| compound | symmetry | case | theory | theoretical min. direct gap [eV] | expt. |
|---|---|---|---|---|---|
| Al2K2O7Sb2 | P-3m1 | - | DFT-PBEsol | 3.549 | - |
| Al3GaN4 | P3m1 | - | DFT-r2SCAN | 3.833 | Al3GaN4 (alloy, P63mc): band gap = 5.2 eV (film, doped, 295 K, photoluminescence) |
| GaAlAs2 | P3m1 | +2.4% uniaxial strain along [0001] | WC | 0.536 | - |
| CsF6Sb | R-3 | on the lattice of CsBrF6 | DFT-PBEsol | 5.157 | - |
| rock-salt CaSe | Fm-3m | -3% biaxial strain in the (001) plane | AM05 | 2.670 | unstrained CaSe (NaCl type, Fm-3m): smallest direct gap = 4.9 eV (single crystal, 2 K, direct gap at X point) |
| hexagonal La2O3 | P-3m1 | -0.5% uniaxial strain along [11-20] | HSE06@PBE | 5.824 | La2O3 (C-form, Ia-3): optical gap = 5.6 eV (film, onset of strong absorption, UV absorption edge) |
| rock salt CaS | - | - | PBE0 | 4.973 | smallest direct gap = 5.3 eV |
| fluorite CaF2 | - | at 16 GPa | HSE06@PBE | 10.69 | CaF2 (fluorite, Fm-3m) at ambient pressure: smallest direct gap = 11.7 eV (single crystal, Γ15-Γ1 interband transition, above exciton peak, reflection spectra) |
| GaAl2P2Sb | P3m1 | - | HSE06@PBE | 1.290 | - |
| AlInSb2 | P-4m2 | -0.75% biaxial strain in the (001) plane | DFT-PBEsol | 0.507 | - |
| low quartz (O2Si) | - | +2% biaxial strain in the (0001) plane, other dimensions held | HSE06@PBE | 7.872 | unstrained O2Si (P42/mnm): optical gap = 8.75 eV (single crystal, 290 K, optical absorption threshold) |
| cubic Rb2S | - | -0.8% biaxial strain in the (001) plane | MS2 | 2.811 | - |